At the DFT-r2SCAN level, CsRb3Tl2In2Te4 (space group Pm) shows an enthalpy of formation of -0.8 eV/atom.
At the r2SCAN+rVV10 level, orthorhombic K2MgS2 (space group No. 72) shows a m_e* (DOS) of 0.33 m0, a conduction-band effective DOS at 300 K of 4.8e+18 cm^-3, an energy difference between the first and second conduction bands of 1.44 eV, a hole effective mass of 2.4 m0, a hole DOS mass m_dh of 3.6 m0 and a valence-band effective DOS at 300 K of 1.7e+20 cm^-3.
At the DFT-r2SCAN level, tetragonal SrPd3P (space group No. 129) shows an interband part of Im ε(ω) at a photon energy of 0.5 eV of 29, an interband part of Im ε(ω) at a photon energy of 0.75 eV of 24, an interband part of Im ε(ω) at a photon energy of 1 eV of 23, an interband part of Im ε(ω) at a photon energy of 1.25 eV of 18, an interband part of Im ε(ω) at a photon energy of 1.5 eV of 21 and an interband part of Im ε(ω) at a photon energy of 2 eV of 18.
According to r2SCAN+rVV10 and r2SCAN, orthorhombic La3InSe6 (space group No. 36) has a stiffness coefficient c11 of 94.1 GPa, a stiffness coefficient c12 of 32.3 GPa, a stiffness coefficient c13 of 37.0 GPa, a stiffness coefficient c22 of 78.9 GPa, a stiffness coefficient c23 of 31.1 GPa and a stiffness coefficient c33 of 96.2 GPa.
At the DFT-HSE06 level, rutile SnO2 (space group P42/mnm) shows a bulk modulus K of 210 GPa. In experiments on SnO2 (P42/mnm), the bulk modulus is 212.3 GPa (single crystal, 298 K, ultrasonic pulse superposition).
At the LAK level, rhombohedral ordered In0.25Ga0.75P0.5Sb0.5 (space group No. 160) (constrained to the InGa3As2Sb2 lattice) shows a computed energy band gap of 0.0 eV.
According to r2SCAN+rVV10, C13H17N7O (space group P-1) has a distance between the nearest hydrogen and oxygen atoms of 0.99 Å, a distance between the nearest hydrogen and nitrogen atoms of 1.01 Å, a distance between the nearest carbon and hydrogen atoms of 1.08 Å, a distance between the nearest carbon and nitrogen atoms of 1.32 Å, a distance between nearest nitrogen atoms of 1.37 Å and a distance between nearest carbon atoms of 1.39 Å.
At the r2SCAN with HSE06 band edges level, Al replacing Ge (Al_Ge) in monoclinic GeSi2O6 (space group No. 15) (remark: further charges may be stable) shows a number of unpaired electrons (q = 0) of 1 and a number of unpaired electrons (q = -1) of 0.00.
According to r2SCAN+rVV10, trigonal K2PdAs2Se6 (space group No. 147) has an average partial charge on potassium by Bader partitioning of 0.81 e, an average partial charge on palladium by Bader partitioning of 0.37 e, an average partial charge on arsenic by Bader partitioning of 0.51 e and an average partial charge on selenium by Bader partitioning of -0.50 e.
According to a dielectric-dependent hybrid with spin–orbit coupling, SrTiO3/YAl0.25Lu0.75O3 on NdScO3(001) has a computed energy gap of the first layer of 3.332 eV and a computed energy gap of the second layer of 6.266 eV.
According to DFT-r2SCAN, tetragonal Pt2PdAl (space group No. 127) has a DOS(E_F) (with SOC) of 0.76 per eV per atom.
At the r2SCAN+rVV10 level, tetragonal CuIn3P2Se2 (space group No. 115) (temperature: 300) shows a lattice thermal conductivity along the most conductive direction at 300 K (BTE, r2SCAN) of 11.38 W m-1 K-1, a lattice contribution to the thermal conductivity at 300 K (directional average, single isotope per element, r2SCAN + BTE) of 10.23 W m-1 K-1, a fractional four-phonon contribution to the inverse lifetime of heat-carrying phonons at 300 K from Boltzmann transport theory at the r2SCAN level of 21.1 %, a Λ at κ_cum/κ_L = 0.5 (r2SCAN phonon BTE, 300 K) of 324.2 nm, a r2SCAN phonon thermal conductivity in the a direction at 300 K from Boltzmann transport theory of 11.38 W m-1 K-1 and a lattice thermal cond. κ_latt ∥ b (T = 300 K, r2SCAN, Boltzmann eq.) of 11.38 W m-1 K-1.
According to r2SCAN+U, tetragonal NiCoFeF6 (space group No. 102) has a bulk-to-shear modulus ratio of 3.17, a longitudinal acoustic velocity of 6.07 km s⁻¹, a v_t of 2.86 km s⁻¹, an average sound speed v_avg of 3.22 km s⁻¹, a θ_D of 422 K and an amorphous limit of the lattice thermal conductivity of 1.3 W m-1 K-1.
At the r2SCAN with spin–orbit coupling level, n-type conduction in monoclinic Sr2LaBiO6 (space group No. 14) shows a Seebeck coefficient S at T = 300 K and doping concentration 1e+18 cm⁻³ of -439 uV/K, a Seebeck coefficient S at T = 300 K and doping concentration 1e+19 cm⁻³ of -248 uV/K, a Seebeck coefficient S at T = 300 K and doping concentration 1e+20 cm⁻³ of -110 uV/K and a Seebeck coefficient S at T = 300 K and doping concentration 1e+21 cm⁻³ of -47 uV/K.
According to DFT-r2SCAN, monoclinic BaNi3Si2 (space group No. 12) has an interband part of Im ε(ω) at a photon energy of 0.5 eV of 88, an interband part of Im ε(ω) at a photon energy of 0.75 eV of 42, an interband part of Im ε(ω) at a photon energy of 1 eV of 28, an interband part of Im ε(ω) at a photon energy of 1.25 eV of 21, an interband part of Im ε(ω) at a photon energy of 1.5 eV of 19 and an interband part of Im ε(ω) at a photon energy of 2 eV of 12.
At the r2SCAN+rVV10 level, rhombohedral HfP2S6 (space group No. 146) (calculated at 600 K) shows a lattice thermal conductivity κ_L of 2.6 W m-1 K-1, a κ_L (isotopically pure) of 2.6 W m-1 K-1, a phonon thermal conductivity for a grain size of 100 nm of 1.8 W m-1 K-1, a phonon thermal diffusivity D_ph of 1.5 mm²/s, a heat capacity at constant volume (C_v) of 1.70 MJ/(m³ K) and a heat-capacity-weighted mean anharmonic linewidth relative to frequency (%) of 2.4.
According to r2SCAN and HSE06, α-AgSO4 (space group No. 15) has a static dielectric constant of 9.
According to DFT-r2SCAN, monoclinic Ba8SrCa2 (space group No. 12) has a bulk modulus K of 10 GPa.
According to DFT-HSE06, a neutral Mg vacancy in Ba3Mg2In7 (space group C2/m) (36-atom cell, from the pure elements) (remark: doubtful: it includes the strain energy of another functional's geometry) has a formation energy of 0.6 eV.
According to DFT-PBEsol, Mg replacing Ag (Mg_Ag) in orthorhombic CaAgBi (space group No. 36) (on 1 of 8 sublattice sites) has a substitution energy of 0.4 eV.
According to r2SCAN+rVV10 with HSE06 band edges, a Cu monovacancy (V_Cu) in cubic La3Cu3Bi4 (space group No. 220) has an acceptor ionization energy (0/−) of 0.01 eV and a (0/−) CTL below the CBM of 0.52 eV.
At the r2SCAN+rVV10 level, two-layer VOBr2 shows an energy per unit area required to separate the layers of 0.242 J m-2, an interfacial shear stiffness of 20.9 GPa/nm and an interlayer gap between outermost atomic planes of 2.814 Å.
At the DFT-r2SCAN level, Ga3Al13 (space group Amm2) shows a bare conduction-electron plasma energy E_p of 10.52 eV, a minimum Drude plasma frequency over polarization directions of 10.29 eV, a position of the lowest plasmon resonance of 15.35 eV, a localised surface plasmon Q factor (−ε_1/ε_2) for 633 nm light of 1.9, a solar absorptivity of the opaque material of 9 % and a daylight transmittance of a 10 nm film of 7 %.
At the DFT-r2SCAN level, monoclinic La2SiO5 shows a bulk modulus K of 101 GPa.
According to DFT-PBEsol, Rb2ZnGeSe4 (space group I-42m) (-3% biaxial strain in the (100) plane, other dimensions held) (remark: without LO-TO splitting) has a highest optical phonon frequency at Γ of 285 cm^-1.
According to r2SCAN+rVV10, the (100) surface of spinel Y2CdS4 (space group Fd-3m) (atoms: as cut, against: water) has a surface semi-local DFT ionization potential (IP) of 5.03 eV and a surface semilocal EA of 3.48 eV.
At the HSE06 with spin–orbit coupling level, n-type conduction in monoclinic BaPd2S4 (space group No. 11) shows a Seebeck coefficient S at T = 300 K and doping concentration 1e+18 cm⁻³ of -484 uV/K, a Seebeck coefficient S at T = 300 K and doping concentration 1e+19 cm⁻³ of -288 uV/K, a Seebeck coefficient S at T = 300 K and doping concentration 1e+20 cm⁻³ of -113 uV/K and a Seebeck coefficient S at T = 300 K and doping concentration 1e+21 cm⁻³ of -28 uV/K.
According to DFT-r2SCAN, monoclinic La4Pd2Sn5 (space group No. 12) has a ratio of absorption cross-section to particle volume for a small sphere suspended in water at wavelengths of 400 to 700 nm of 17 μm²/μm³ and a ratio of absorption cross-section to particle volume for a small sphere suspended in water at wavelengths of 700 to 1350 nm of 5.3 μm²/μm³.
According to r2SCAN with spin–orbit coupling, n-type conduction in 2H-CuInO2 (remark: The undoped crystal's own electrons and holes change the coefficient by 10 μV/K or more up to 10¹⁸ per cm³ at 600 K and up to 10¹⁹ at 900 K, and the second set's often at heavier doping and lower temperature too. Those values hang on the gap, and on giving electrons and holes the same relaxation time. r2SCAN usually makes a gap too narrow. HSE06 gives these bands a gap of 1.68 eV) has a Seebeck coefficient S at T = 900 K and doping concentration 1e+18 cm⁻³ of -239 uV/K, a Seebeck coefficient S at T = 900 K and doping concentration 1e+19 cm⁻³ of -296 uV/K and a Seebeck coefficient S at T = 900 K and doping concentration 1e+20 cm⁻³ of -171 uV/K.
At the r2SCAN and r2SCAN+rVV10 level, Rb3ZnBr5 (space group Pnma) shows an ε_inf of 2.80, an ionic contribution to the dielectric constant of 3.25, a refractive index n of 1.67, a double refraction of 0.011, a reflectivity below the band gap of 0.064 and an α_el of 27.6 Å³ per formula unit. In experiments on Rb3ZnBr5 (phase not stated), the refractive index is 1.656 (at 589 nm).
At the MACE-MPA-0 (machine-learned potential) level, perovskite SrGeO3 shows a volume of 11 Å3/atom. Measurements on SrGeO3 (C2/c) find a volume of 15.91 Å³/atom (293 K, diffraction).
According to DFT-HSE06, N on O's site in TiSn3O8 (space group Immm) (site 4h at 0 0.2 0.5) has a zero-phonon line (ZPL) for hole capture at q = -1 of 2.24 eV, a reorganization energy for hole capture by the q = -1 defect of 1.08 eV, an average phonon energy for hole capture in charge state -1 of 58 meV, a lower bound to the Huang-Rhys S factor for hole capture at a centre in charge state -1 of 18.7, a classical nonradiative hole-trapping barrier (defect charge -1 before capture) of 0.31 eV and a free-to-bound emission peak (radiative hole capture, initial q = -1) of 1.16 eV.